Simulation summary

formula & space group & case & experiment & theory & result \\
\hline
rhombohedral Co$_{2}$NiTeO$_{6}$ & R$\bar{3}$, no. 148 & - & - & r2SCAN+U & formation energy -1.24 eV per atom \\
monoclinic ErS$_{2}$ & P2$_{1}$/c, no. 14 & - & - & PBEsol & formation energy -1.82 eV per atom \\
TaWSi4 & C2/m & neutral Si-on-W antisite, 36-atom cell & - & r2SCAN+SOC & density of states within about 0.4 eV of the Fermi level 0.213 states/eV per atom \\
orthorhombic TiAlHf$_{2}$C$_{4}$ & Pmmm, no. 47 & +0.5% uniaxial strain along [100] & - & LDA & density of states within about 0.2 eV of the Fermi level 0.326 states/eV per atom; energy relative to the unstrained cell 0.294 meV/atom; uniaxial stress, positive in tension 1.806 GPa \\
ZrTe & P-6m2 & (11-20) surface, 11.4 Å film & - & PET-OMAD-S (machine-learned potential) & surface energy 1.13 J/m² \\
orthorhombic Pt$_{2}$MnCoO$_{6}$ & Cmmm, no. 65 & - & - & r²SCAN & largest atomic moment 4.02 μB; magnetisation 0.43 T; size of the spin polarisation at Fermi level 100 % \\
rhombohedral K$_2$TiH$_6$ & R32, No. 155 & - & - & r²SCAN & volume 18.9 Å³ per atom \\
B3 TiC & - & - & TiC (Fm-3m): volume = 10.13 Å³/atom (diffraction) & vdW-DF-cx & volume 13.0 Å³ per atom \\
TlSe & Fm-3m & - & - & r²SCAN & magnetic moment 0.00 μB per atom \\
tetragonal Pt$_{2}$PdTi & P4/nmm, no. 129 & - & - & r²SCAN & volume 15.0 Å³ per atom \\
La2Mg3Al & R-3m & - & - & r²SCAN & magnetic moment 0.00 μB per atom \\
alpha-Ti & - & -2.4% biaxial strain in the (0001) plane & - & spline MEAM (force field) & energy relative to the unstrained cell 14.47 meV/atom; mean in-plane stress, positive in tension -5.790 GPa \\
rhombohedral Sb$_{3}$AsTe$_{3}$ & R3m, no. 160 & - & - & r2SCAN+rVV10 & density 6.45 g/cm³; cohesive energy 2.78 eV/atom \\
DyPtGa & Pnma & - & - & r²SCAN & volume 19.3 Å³ per atom \\
trigonal MoGeC$_{2}$(11$\bar{2}$0) surface & P3m1, no. 156 & 8.0 Å film & - & PBE & work function 4.55 eV \\
orthorhombic Co$_{3}$La$_{3}$CaC$_{3}$ & Imm2, no. 44 & - & - & r²SCAN & density 5.44 g/cm³; cohesive energy 5.23 eV/atom; states at Fermi level 0.45 per eV per atom \\